DFT results

Crystal & Space group & Case & Method & Remark & Result & observed \\
\hline
tetragonal lead diiodide (PbI$_{2}$) & I4$_{1}$/amd & - & r2SCAN+rVV10 & - & mean atomic volume 43.4 Å^3/atom & PbI2 (R-3m): volume = 41.84 Å³/atom (diffraction) \\
GaSb grown at 400 °C (anion share 0.7) with Zn at a doping level of 10^20.1 cm⁻³ & - & - & VASP (PBEsol with hybrid band edges) & - & log10 hole carrier concentration (cm-3) 20.10; log10 of the solubility limit in cm⁻³ 20.07; dopant supersaturation 0.0156 eV & - \\
cubic aluminium (Al) & Fm$\bar{3}$m & - & DFT (PBE) & - & mean atomic volume 16.5 Å^3/atom & volume = 16.60 Å³/atom (diffraction) \\
PbMgGe2Cl14 & P-31c & (0001) surface & HSE06, with the vacuum from r2SCAN+rVV10 & - & surface ionisation potential at the HSE06 level 9.00 eV; electron affinity χ of the lowest-energy surface calculated with HSE06 6.07 eV & - \\
tetragonal MgPbO$_{2}$ & P4mm & isolated sheet, 2 layers & rev-vdW-DF2 & - & cleavage energy E$_{cl}$ 0.20 J/m^2 & - \\
tetragonal SnCuO$_{2}$ & P4mm & isolated sheet, 3 layers & r2SCAN+D3(BJ) & - & cleavage energy E$_{cl}$ 0.34 J/m^2 & - \\
orthorhombic Ta$_{2}$SiB$_{2}$ & Cmmm & no spin & r2SCAN+rVV10 & - & D$_{calc}$ 11.96 g/cm³; crystal binding energy relative to isolated atoms 7.28 eV per atom; N(E$_{F}$) 0.41 per eV per atom & - \\
cubic bismuth monotelluride (BiTe) & Fm$\bar{3}$m & - & DFT (PBE) & - & D$_{calc}$ 8.13 g/cm³; signed distance to the hull of all other phases (positive above) 132 meV atom⁻¹; crystal binding energy relative to isolated atoms 2.55 eV per atom; N(E$_{F}$) 0.77 per eV per atom & BiTe (tsumoite, P-3m1): density = 8.23 g/cm³ (calculated from X-ray cell) \\
CoSi$_{2}$–Si junction (type B, boron fraction 1/3 in atomic layer 0, doping density N = 2 × 10²⁰ cm⁻³) & - & - & DFT (PBEsol) & - & work of separation per unit area 3.22 J/m^2; depth of the Fermi energy within the bands of the slab itself 0.00 eV & - \\
Pb2CdTe3 & P-3m1 & - & PET-OMat-S (machine-learned potential) & without LO-TO splitting & highest phonon wavenumber at q = 0 (without LO–TO splitting) 111 cm-1 & - \\
tetragonal Ba$_{2}$CrWO$_{6}$ & I4/mmm & - & r2SCAN+U+rVV10 & - & D$_{calc}$ 7.85 g/cm³ & - \\
orthorhombic CsRbPtP$_{2}$ & Cmcm & - & hybrid DFT (HSE06) & - & calculated minimum direct energy gap 1.67 eV; calculated E$_{gap}$ with SO coupling 1.50 eV & - \\